Reported measurements

Experiments find that YO (Fm-3m, Z = 4, powder, XRD refinement) has a unit cell volume of 116 Å³.
Experiment gives Na3V(PO3)3N (cubic, P213, 68 atoms per cell) a unit cell volume of 841 Å³.
Experiment gives Na3Li3Cr2F12 (garnet, Ia-3d, 160 atoms per cell, X-ray powder diffraction) a unit cell volume of 1870 Å³.
Experiment gives HgPd (P4/mmm, 2 atoms per cell, diffraction) a unit cell volume of 34 Å³.
Experiments find that SrCl2(H2O)6 (P321, 21 atoms per cell) has a unit cell volume of 226 Å³.
Experiment gives Er5Pd2In4 (Pbam, 22 atoms per cell, 295 K, powder XRD) a unit cell volume of 514 Å³.
Experiment gives ScPd (Pm-3m, Z = 1, experimental lattice constant quoted from earlier work) a unit cell volume of 35 Å³.
Experiment gives Nd10Se14O (I41/acd, 200 atoms per cell, 293 K, diffraction) a unit cell volume of 5020 Å³.
Experiments find that Tb2O2S (hexagonal, P-3m1, Z = 1) has a unit cell volume of 84 Å³.
Experiments find that RbC8 (Fddd, Z = 8, X-ray diffraction) has a unit cell volume of 944 Å³.
Experiment gives BiOI (E0_1 type, P4/nmm, 6 atoms per cell) a unit cell volume of 148 Å³.
Experiment gives H6C2N2O (P212121, 44 atoms per cell, 130 K, diffraction) a unit cell volume of 375 Å³.
Experiment gives UGa5Ir (P4/mmm, 7 atoms per cell, diffraction) a unit cell volume of 126 Å³.
Experiments find that CsZn4P3 (P4/mmm, 8 atoms per cell, 200 K, diffraction) has a unit cell volume of 172 Å³.
Experiments find that CsOsNO3 (Pnma, Z = 4, diffraction) has a unit cell volume of 493 Å³.
Experiments find that ZnCr2Se4 (spinel, Fd-3m, Z = 8, 4.4 K, neutron powder diffraction) has a unit cell volume of 1150 Å³.
Experiment gives VF3 (VF3 type, R-3c, hexagonal axes, 24 atoms per cell) a unit cell volume of 310 Å³.
Experiments find that LiInSe2 (Pna21, Z = 4, powder XRD) has a unit cell volume of 413 Å³.
Experiment gives BaZrO3 (Pm-3m, 5 atoms per cell) a unit cell volume of 74 Å³.
Experiments find that TeFe2O6 (trirutile, P42/mnm, Z = 2) has a unit cell volume of 192 Å³.
Experiment gives Co2FeAl (Heusler, Fm-3m, Z = 4) a unit cell volume of 188 Å³.
Experiment gives RbAsO2 (Pbcm, Z = 4, diffraction) a unit cell volume of 306 Å³.
Experiments find that HoSnPt (P-62m, Z = 3, diffraction) has a unit cell volume of 189 Å³.
Experiments find that Rb2MnCl6 (K2PtCl6 type, Fm-3m, Z = 4, X-ray powder diffraction) has a unit cell volume of 952 Å³.